Simulation summary

Crystal, Symmetry, System, experiment, Method, Remark, Result
MgPd2Al, P4/mmm, -, -, r2SCAN, -, ratio of absorption cross-section to particle volume for a small sphere suspended in water at wavelengths of 400 to 700 nm 37 μm²/μm³; ratio of absorption cross-section to particle volume for a small sphere suspended in water at wavelengths of 700 to 1350 nm 1.8 μm²/μm³
rhombohedral Zn3V2O8, R-3m, -2% biaxial strain in the (0001) plane, "unstrained Zn3V2O8 (Cmce): band gap 2.96 eV (powder, UV-vis absorption edge with integrating sphere)", RS-DDH, -, theoretical energy band gap 5.1 eV
orthorhombic W5Mo, Cmmm, -, -, "r2SCAN+DMFT at 600 K with a fixed double counting, paramagnetic", -, energy gap from paramagnetic DMFT 0.0 eV; DMFT mass enhancement 1.01; DMFT-calculated electronic heat capacity coefficient per f.u. 6.2 mJ/(mol K²); maximum DMFT instantaneous local moment √⟨m_z²⟩ 1.69 Bohr magnetons; largest PM-state long-lived site magnetic moment along one axis calculated with DMFT 0.00 Bohr magnetons
Sc2S0.35Se2.65, Fddd, random substitutional alloy, -, HSE06, -, theoretical Eg^SOC 1.37 eV; theoretical smallest valence-to-conduction band separation at the same k-point 1.51 eV; theoretical bowing constant of the band gap 0.21 eV
orthorhombic Sr2Ga5Sn, Cmcm, -, -, r2SCAN, -, mean atoms-in-molecules (AIM) charge on Sr 1.36 e; mean atoms-in-molecules (AIM) charge on Ga -0.36 e; mean atoms-in-molecules (AIM) charge on Sn -0.93 e
orthorhombic V3Ir5, Amm2, -, -, r2SCAN, -, electronic DOS at the Fermi energy 0.53 per eV per atom
monoclinic La2AuP2O, C2/m, -, -, r2SCAN, -, electronic DOS at the Fermi energy 0.030 per eV per atom
monoclinic Ba3Bi2(PO4)4, C2/c, "(100) face, Ba termination above O, from the bulk band edges", -, HSE06, -, valence band maximum below the vacuum level 6.7 eV
tetragonal CsNaTe, P4/nmm, "Na antisite on the Cs site, in the growth that favours it most", -, r2SCAN+rVV10 with HSE06 band edges, -, "E_f(q = +2, EF = E_VBM) 1.09 eV; E_f(q = +1, EF = E_VBM) 0.31 eV; E_f(q = 0, EF = E_VBM) 0.53 eV; E_f(q = -1, EF = E_VBM) 3.62 eV; E_f(q = -2, EF = E_VBM) 7.12 eV"
monoclinic Ba2PuO6, C2/m, -, -, r2SCAN, -, E above hull 111 meV per atom; cohesive energy Ec 5.31 eV per atom; mass per unit volume 6.46 g/cc; formation energy per atom including spin-orbit coupling -2.700 eV per atom
AgTaO3/PbTiO3 on SrTiO3(001), -, -, -, a dielectric-dependent hybrid+SOC, -, valence band offset ΔEv (positive if lower in PbTiO3) -0.567 eV; theoretical bandgap of AgTaO3 3.28 eV; theoretical bandgap of PbTiO3 2.41 eV
tetragonal Nd5Pd2Bi, I4/mcm, (103) face, -, r2SCAN, -, surface energy γ 0.9 J m⁻²
LaYO3/Ba0.5Pb0.5ZrO3 on LaYO3(001), -, -, -, a dielectric-dependent hybrid+SOC, this method failed a lab check: barrier for electrons, conduction band offset ΔEc (positive if lower in LaYO3) -1.880 eV
tetragonal AgBi2CuO2Se2, P-4m2, -, -, r2SCAN shifted to the HSE06 gap, -, "theoretical energy difference ΔE (absorption onset minus band gap) 0.24 eV; direct absorption edge (α = 10 μm⁻¹) 2.23 eV; optical absorption coefficient for vertical transitions at a wavelength of 589 nm 4.3 per μm; ideal solar cell efficiency η (thickness L = 0.5 μm, direct absorption) 25.1 %"
tetragonal LaNiGa, P4/nmm, -, -, PBEsol, without LO-TO splitting, highest optical phonon frequency at Γ 227 cm⁻¹
Zr4SnGe, P4/mcc, -, -, r2SCAN, -, density of states at the Fermi level with spin-orbit coupling 0.48 per eV per atom
P41212 TeO2(110)/R-3m MgAl2Se4(0001), -, -, -, r2SCAN+rVV10, -, W_sep 0.17 J m⁻²; shortest nearest-neighbour distance across the interface 3.47 Å; interface dipole Δ 0.02 eV
tetragonal Gd2BiO2, I4/mmm, -, -, PBEsol, -, a-axis resistivity at room temperature 36 μΩ cm; ρc(300 K) 12000 μΩ cm
orthorhombic ScVCo, Imma, -, -, r2SCAN, -, R at λ = 450 nm 55 %; R at λ = 550 nm 59 %; R at λ = 633 nm 61 %; R at λ = 650 nm 62 %
tetragonal CaPb4Se5, I4/mmm, (001) face, -, r2SCAN+rVV10, -, surface energy γ 0.4 J m⁻²
Bi6AuO12, R-3, -, -, r2SCAN, -, total spin magnetic moment with spin-orbit coupling 0.86 μB per formula unit
orthorhombic UFe2B6, Immm, "Se atom occupying a B lattice site (3-fold site), 1 in 18", -, PET-OMat-S (machine-learned potential), -, substitutional energy 5.3 eV
ScCoNiGa, F-43m, -, -, r2SCAN, -, reflectance dip wavelength 390 nm; reflectance at the local minimum of the reflection spectrum 36 %
cubic UNi4Al, F-43m, "neutral U antisite on the Ni site, 24-atom cell", -, r2SCAN, -, density of states N(E) averaged over approximately EF ± 0.4 eV 1.190 states/eV per atom